Computed values

With r²SCAN, we obtain for LiMnSe2 (space group Fd-3m) a modulus of rigidity of 28 GPa and an E of 70 GPa. With r²SCAN, we obtain for Zr4Sb3 (zirconium antimonide) (space group I-43d) a modulus of rigidity of 59 GPa and an E of 151 GPa. With r²SCAN, we obtain for intermetallic Ag4AuGa4 (space group I4/mmm) an ε2 at 0.5 eV excluding the intraband (Drude) term of 164, an ε2 at 0.75 eV excluding the intraband (Drude) term of 88, an ε2 at 1 eV excluding the intraband (Drude) term of 60, an ε2 at 1.25 eV excluding the intraband (Drude) term of 49, an ε2 at 1.5 eV excluding the intraband (Drude) term of 42 and an ε2 at 2 eV excluding the intraband (Drude) term of 21. Calculations on Ca(OH)I (space group C2/m) with r²SCAN yield a bandgap (r2SCAN, SOC not included) of 4.58 eV. Calculations on the (10-4) surface of LiBa2GaS4 (space group P21/m) (ending in half a plane of LiBa2GaS4 over LiBa2GaS4) with r2SCAN+rVV10 yield a change in distance of the outermost S atoms from the slab midplane on relaxation of 0.04 Å, a change in distance of the outermost Li atoms from the slab midplane on relaxation of -0.54 Å, a change in distance of the outermost Ba atoms from the slab midplane on relaxation of -0.15 Å and a change in distance of the outermost Ga atoms from the slab midplane on relaxation of -0.58 Å. With r²SCAN, we obtain for the (112) surface of LiAg6Au (space group P4/mmm) an E_surf of 0.88 J/m2. With r2SCANh, we obtain for PtGe15Te8Se8 (space group P1) a calculated bandgap energy of 0.60 eV. With HSE, we obtain for zinc metavanadate (space group C2) ([100] axis strained uniaxially by -1%) a calculated bandgap energy of 4.10 eV. In experiments on ZnV2O6 (C2), the optical gap is 2.09 eV (from a Tauc plot for an indirect gap, at an unstated temperature, by diffuse reflectance, on a powder). With r2SCAN+rVV10, we obtain for RbErZnTe3 (rubidium erbium zinc telluride) (space group Cmcm) a bulk modulus K of 24 GPa. With r²SCAN, we obtain for LuAP (space group P63cm) a bulk modulus K of 192 GPa. With HSE, we obtain for InGa4N5 (space group I-4) (temperature: 300) a lattice thermal conductivity along the most conductive direction at 300 K from the Boltzmann transport equation with HSE06 of 84.61 W/m·K, a mean phonon thermal conductivity κph at 300 K for isotopically pure material (Boltzmann transport, HSE06) of 93.88 W/m·K, a Γ_4ph/Γ_total of heat-carrying modes (300 K, BTE, HSE06) of 3.7 %, a phonon MFP at 50% of cumulative κL at 300 K from the HSE06 Boltzmann transport equation of 321.9 nm, a phonon thermal conductivity along a at 300 K from the BTE with HSE06 force constants of 84.61 W/m·K and a b-axis lattice thermal conductivity at 300 K (HSE06, phonon BTE) of 84.61 W/m·K. Measurements on InGa4N5 (alloy, P63mc) find a thermal conductivity of 4.7 W/(m K) (film, doped, 125 nm, along c, 295 K, time-domain thermoreflectance). Calculations on BaSi(BO3)2 (space group R-3) with r²SCAN yield an electron effective mass of 1.20 m0. With r2SCAN+rVV10, we obtain for YBiS (space group P4/nmm) an occupied S 3p band center relative to the Fermi level of -3.58 eV. With r2SCAN+SOC, we obtain for HfTiTaSn (space group P4mm) a volume of 19.4 Å³/atom. With r2SCAN with HSE06 band edges, we obtain for a H(i) center in silver thiophosphate (space group Pmn21) (optimal growth conditions for forming the defect) an energy of formation for net charge +1 with the electron chemical potential at the VBM of 0.44 eV, an energy of formation for net charge 0 with the electron chemical potential at the VBM of 2.06 eV and an energy of formation for net charge -1 with the electron chemical potential at the VBM of 3.23 eV. Calculations on NiRuSi (nickel ruthenium silicide) (space group Pnma) with r²SCAN yield a R at λ = 450 nm of 47 %, a R at λ = 550 nm of 52 %, a R at λ = 633 nm of 49 % and a R at λ = 650 nm of 49 %. With r²SCAN, we obtain for intermetallic MgPt2Zn (space group P4/mmm) a platinum 5d occupation number per atom of 9.3, an occupied Pt 5d band center relative to the Fermi level of -3.33 eV, a zinc 3d occupation number per atom of 10 and an occupied Zn 3d band center relative to the Fermi level of -7.35 eV. Calculations on TiNi3Ge2 (titanium nickel germanide) (space group P63/mmc) with SevenNet-0 (machine-learned potential) yield a single-crystal elastic constant C44 of 19.38 GPa, a ν_VRH of 0.425, a speed of sound (longitudinal, polycrystalline) of 4.996 km/s, a vt (polycrystal) of 1.799 km/s and a Debye temperature from elastic constants of 259.2 K. With r²SCAN, we obtain for ThMn2Ge2 (thorium manganese germanide) (space group I4/mmm) a formation energy of -0.60 eV per atom. With r²SCAN, we obtain for the (20-1) surface of Li2SeO4·H2O (space group P21) (ending in 2 H (out of O2H2) over O (out of O2H2), O, LiO, LiSe, H2O (out of O2H2), 2 O, 2 O (out of O2H2) and LiSe) an occupied surface-state level above the bulk VBM of 0.40 eV and a mean tensile surface stress (τ11 + τ22)/2 of -0.2 N/m. Calculations on BaCaSbI (space group R-3m) with r2SCAN+rVV10 shifted to the HSE06 gap yield a calculated onset–gap separation (E_onset − E_gap) of 0.13 eV, an energy at which direct absorption first reaches 10 per micrometre of 2.76 eV, a direct absorption coefficient at 589 nm of 0.00 per μm and an ideal solar cell efficiency η (thickness L = 0.5 μm, direct absorption) of 10.6 %. With PET-OMat-S (machine-learned potential), we obtain for intermetallic Ti2Mo2AgCu3 (space group P4mm) a volume of 14.9 Å³/atom. With r²SCAN, we obtain for Zr2NbRu5B2 (zirconium niobium ruthenium boride) (space group P4/mbm) an ε2 at 0.5 eV excluding the intraband (Drude) term of 20, an ε2 at 0.75 eV excluding the intraband (Drude) term of 11, an ε2 at 1 eV excluding the intraband (Drude) term of 15, an ε2 at 1.25 eV excluding the intraband (Drude) term of 17, an ε2 at 1.5 eV excluding the intraband (Drude) term of 22 and an ε2 at 2 eV excluding the intraband (Drude) term of 30. Calculations on BaAg2Te2 (barium silver telluride) (space group P-3m1) with r2SCAN+rVV10 yield a ΔE_hull of 36 meV atom⁻¹, an atomization energy per atom of 3.60 eV per atom, a ρ_calc of 6.57 g cm⁻³ and a ΔEf with SOC of -0.874 eV per atom. Calculations on Rb5NaO2Se (space group P4/mmm) with r2SCAN+rVV10 yield an ab-plane effective electron mass of 0.50 m0 and a me*[001] of 0.45 m0. Calculations on ErCo2B2 (erbium cobalt boride) (space group I4/mmm) with r²SCAN (remark: metallic, and in good metals electrons carry most of the heat) yield an electronic thermal conductivity from the Wiedemann–Franz law at 300 K of 59 W/m·K, a bulk-to-shear modulus ratio of 1.30, a longitudinal sound velocity of 5.96 km/s, a transverse acoustic velocity of 3.67 km/s, an average elastic wave velocity vm of 4.05 km/s, a Debye temp. of 536 K and a minimal lattice thermal conductivity (k_min) of 1.5 W/m·K. With r²SCAN, we obtain for Cs3ZnH5 (cesium zinc hydride) (space group I4/mcm) a bandgap (r2SCAN, SOC not included) of 3.12 eV. With r²SCAN, we obtain for ScZr4TiSi4 (space group P4/m) a volume of 18.3 Å³/atom. With r2SCAN shifted to the HSE06 gap, we obtain for CsSbTeO6 (space group Imma) a static refractive index n(0) of 1.86, an optical dielectric constant of 3.45, a refractive index at a wavelength of 589 nm of 1.89, a static electronic birefringence of 0.015, a Δn(589 nm) of 0.015 and an Abbe value of 29. Calculations on C20H10CoN12 (space group P-1) with r2SCAN+rVV10 yield a formation energy of 0.19 eV per atom. With r²SCAN, we obtain for intermetallic Y4CuBi (space group P21/m) a net magnetization of 0.12 T and a spin polarization at the Fermi level of 17 %. With r2SCAN with HSE06 band edges, we obtain for a Vac(O) center in BaCaGa4O8 (barium calcium gallium oxide) (space group Imm2) (4d site at (0, 0.33, 0.08), at the chemical potential limit giving the lowest defect formation energy) (remark: further charges may be stable) an energy of formation for net charge +2 with the electron chemical potential at the VBM of -4.67 eV, an energy of formation for net charge +1 with the electron chemical potential at the VBM of -1.60 eV and an energy of formation for net charge 0 with the electron chemical potential at the VBM of 0.51 eV.